Calculated properties

CuRhTeO6 [P-31c]; r²SCAN; sizes of spin moments (with spin-orbit coupling, Cu): 0.77 μB; sizes of spin moments (with spin-orbit coupling, Rh): 0.42 μB; net spin moment (with spin-orbit coupling): 1.99 μB per formula unit
Sr₄ZnCdBi₄ [No. 8], +3.6% biaxial (001) strain at constant perpendicular cell length; MACE-MPA-0 (machine-learned potential); lowest optical phonon at the zone centre (negative if imaginary): 35.54 cm⁻¹
Zr₃GeB [No. 63]; r²SCAN; field gradient Vzz (Ge): 2.12 ×10²¹ V/m²; field gradient's asymmetry (Ge): 0.20; quadrupole coupling size (Ge): 10.0 MHz; highest NQR line (Ge): 1.67 MHz; field gradient Vzz (B): 0.40 ×10²¹ V/m²; field gradient's asymmetry (B): 0.15
CaTiSn(PO₄)₃ [No. 161]; r²SCAN+U; magnetisation: 0.049 T
Mg₁₁Cd₆Zn₁₂GeSe₃₀ (12̄3) surface [No. 1]; r²SCAN; surface energy: 0.42 J/m2
La₂Ir₃Al [No. 166]; r²SCAN; interband ε2 (0.5 eV): 49; interband ε2 (0.75 eV): 36; interband ε2 (1 eV): 30; interband ε2 (1.25 eV): 27; interband ε2 (1.5 eV): 27; interband ε2 (2 eV): 22
Bi₂MoO₆ [No. 12]; PBEsol; volume: 13.6 Å³/atom; vs experimental value: Bi2MoO6 (Pca21): volume 13.59 Å³/atom (diffraction)
barium indium tantalate [No. 225], antisite In on the Ta sublattice, at the allowed chemical potentials that minimize its formation energy; r²SCAN with HSE06 band edges (remark: further charges may be stable); formation energy with Fermi level at valence band top (charge +1): 2.99 eV; formation energy with Fermi level at valence band top (charge 0): 2.99 eV; formation energy with Fermi level at valence band top (charge -1): 4.06 eV; formation energy with Fermi level at valence band top (charge -2): 4.43 eV
Sb₃Te [No. 166]; r²SCAN+rVV10; mean Bader charge (Sb): 0.09 e; mean Bader charge (Te): -0.27 e
V₂Os₆C [No. 164]; r²SCAN; energy of formation: -0.20 eV/atom
monoclinic zirconium dioxide [No. 14], substitutional La on the Zr site adjacent to substitutional Sr on the Zr site; HSE06 (remark: the host may rearrange around La_Zr–Sr_Zr(-1); the host may rearrange around Sr_Zr(0)); binding energy (positive if they attract) (La_Zr(-1) + Sr_Zr(0) → La_Zr–Sr_Zr(-1)): 0.71 eV
CaNi₆As₄ [No. 187]; r²SCAN; mean Bader basin volume (Ca): 12.0 Å³; mean Bader basin volume (Ni): 11.7 Å³; mean Bader basin volume (As): 17.1 Å³
Y2TeO6 [P212121]; r²SCAN; elastic constant (C44): 63.0 GPa; elastic constant (C55): 66.9 GPa; elastic constant (C66): 75.6 GPa
Ni3S4 [Fd-3m]; HSE06+D3 (remark: D3 may have made this false); spin moment of Ni: 1.38 μB
Y3SbS [Pnma]; r²SCAN+rVV10; quadrupole coupling size (S): 3.03 MHz; highest NQR line (S): 1.59 MHz
Y₃Pd₄As₄ [No. 71]; r²SCAN; permittivity at 633 nm (ε1): 9.3; permittivity at 633 nm (ε2): 13